Calculated properties

Task: estimate the r2SCAN meta-GGA result for MgTaRh2 (Fm-3m).
Answer: electronic density of states N(EF) with SO coupling 0.76 per eV per atom and E_coh (SOC) 5.54 eV atom⁻¹

In experiments on CoSe2 (Pa-3), the band gap is 0 eV (pyrite, a metal, no gap).
Q: What does optB86b-vdW give for cubic CoSe2?
A: The calculated band gap is 0.00 eV.

Task: estimate the HSE06 hybrid DFT result for a triclinic CuSnF6(10-1) slab (P-1) (outermost layer half a layer of F, subsurface 2 F, CuSn, 2 F and 2 F, from the bulk band edges).
Answer: surface electron affinity χ 5.33 eV

Task: estimate the r²SCAN+rVV10 result for tetragonal K2NaGaH2F4 (I4/mmm).
Answer: density 3.10 g cm⁻³, energy above the convex hull of competing phases 40 meV/atom and atomization energy per atom 3.62 eV atom⁻¹

Task: estimate the r2SCAN meta-GGA result for orthorhombic GeOsS (Pmn21).
Answer: average volume of germanium atoms by Bader partitioning 14.4 Å^3, average volume of osmium atoms by Bader partitioning 16.8 Å^3 and average volume of sulfur atoms by Bader partitioning 16.9 Å^3

Q: What does r2SCAN meta-GGA give for cubic LiMgPdSb (F-43m)?
A: The B0 is 79 GPa.

Task: estimate the r2SCAN meta-GGA result for Ag3Au8Zn2 (Cmmm).
Answer: Ag 4d partial density of states at the Fermi level per eV per Ag atom 0.035, Au 5d partial density of states at the Fermi level per eV per Au atom 0.050 and Zn 3d partial density of states at the Fermi level per eV per Zn atom 0.005

Q: What does r²SCAN+rVV10 shifted to the HSE06 gap give for GaSnBrCl4 (C2/m)?
A: The static refractive index n(0) is 1.86, the high-frequency dielectric constant is 3.48, the index of refraction n for 589 nm light is 1.93, the zero-frequency electronic birefringence Δn(0) is 0.057, the double refraction for 589 nm light is 0.056 and the reciprocal dispersive power is 18.

In the lab, unstrained GeO2 (P42/mnm) shows an electronic permittivity of 4.1 (in the basal plane). In the lab, unstrained GeO2 (amorphous) shows a refractive index of 1.6 (glass).
Task: estimate the r2SCAN meta-GGA result for orthorhombic GeO2 (Pna21) (ε_[100] = -1%, uniaxial).
Answer: lowest zone-center optical phonon frequency (negative if imaginary) 86.75 cm⁻¹, one-third of the trace of the high-frequency dielectric tensor 2.697 and mean long-wavelength refractive index 1.642

Q: What does r²SCAN+rVV10 give for monoclinic Ba12RhPd5 (C2/m)?
A: The 5p-projected electron count per Ba site in the occupied bands is 6.0, the normalized first moment of the occupied Ba 5p projected density of states about EF is -14.12 eV, the 4d-projected electron count per Rh site in the occupied bands is 9.1, the normalized first moment of the occupied Rh 4d projected density of states about EF is -1.73 eV, the 4d-projected electron count per Pd site in the occupied bands is 9.7 and the normalized first moment of the occupied Pd 4d projected density of states about EF is -2.88 eV.

Task: estimate the r2SCAN meta-GGA result for the Co_Ge + Ge_Co antisite pair in cubic Co21Ge2B6 (Fm-3m) (charge: 0).
Answer: close anti-site pair energy 0.53 eV

Q: What does MACE-MPA-0 (machine-learned potential) give for tetragonal SrPb2SnTe4 (P4/mmm)?
A: The ΔEf is -0.72 eV atom⁻¹.

Task: estimate the r2SCAN meta-GGA result for orthorhombic TbRe2SiC (Cmcm).
Answer: L* value 78, a* (CIELAB colour) -3, colour coordinate b* 10 and metric chroma C*ab 10

Task: estimate the MACE-MPA-0 (machine-learned potential) result for orthorhombic Ru4NiPdAl4 (Amm2) (ε_[001] = -1%, uniaxial).
Answer: lowest zone-center optical phonon frequency (negative if imaginary) 35.21 cm⁻¹

Q: What does r2SCAN meta-GGA give for a magnesium divacancy in B1 MgO (remark: v_Mg–v_Mg(-4) may not be converged)?
A: The pairing energy (positive means attraction) for V_{Mg}^2- + V_{Mg}^2- → (V_{Mg}-V_{Mg})^4- is -1.83 eV.

Task: estimate the r2SCAN meta-GGA result for tetragonal LaY2Pd (P4/mmm).
Answer: La 5d partial density of states at the Fermi level per eV per La atom 0.68, La 4f partial density of states at the Fermi level per eV per La atom 0.077, Y 4d partial density of states at the Fermi level per eV per Y atom 0.55 and Pd 4d partial density of states at the Fermi level per eV per Pd atom 0.11

Q: What does HISS give for orthorhombic Nb2W2CN2 (Imm2) (keeping the Nb2Cr2CN2 lattice)?
A: The calculated band gap is 0.00 eV.

Task: estimate the PET-OMat-S (machine-learned potential) result for hexagonal IrCo5 (P-62m).
Answer: atomic volume 11.5 A^3/atom

Q: What does r²SCAN+rVV10 give for monoclinic ZnSb2F8 (C2/m)?
A: The average volume of zinc atoms by Bader partitioning is 8.6 Å^3, the average volume of antimony atoms by Bader partitioning is 17.1 Å^3 and the average volume of fluorine atoms by Bader partitioning is 14.0 Å^3.

Task: estimate the HSE06 hybrid DFT result for an orthorhombic SrCu4S3(001) slab (Cmcm) (outermost layer SrS, subsurface Cu, from the bulk band edges).
Answer: surface electron affinity χ 2.91 eV

Q: What does r2SCAN meta-GGA give for monoclinic Rb2GeCl2F4 (C2/m)?
A: The electron effective mass along a direction 16° from [100] is 0.58 m₀, the electron effective mass along b is 0.93 m₀ and the electron effective mass at 16° from the normal to the ab plane is 0.95 m₀.

Q: What does r²SCAN+rVV10 give for rhombohedral AgScO2 (01-12) covered by cubic TbHg (100) (remark: this method failed a lab check: work of separation)?
A: The ideal work of separation (W_sep) is 3.61 J/m^2.

Q: What does r2SCAN meta-GGA give for a triclinic CuAuF5(011) slab (P-1) (outermost layer F, subsurface F and CuAuF, from the bulk band edges)?
A: The surface ionisation energy is 7.81 eV.

Task: estimate the HSE06 hybrid DFT result for antisite Bi on the Ag sublattice in tetragonal AgBi4F13 (I-4) (remark: further charges may be stable).
Answer: transition level ε(2+/+) measured from the VBM 3.94 eV and transition level ε(2+/+) measured down from the CBM 1.72 eV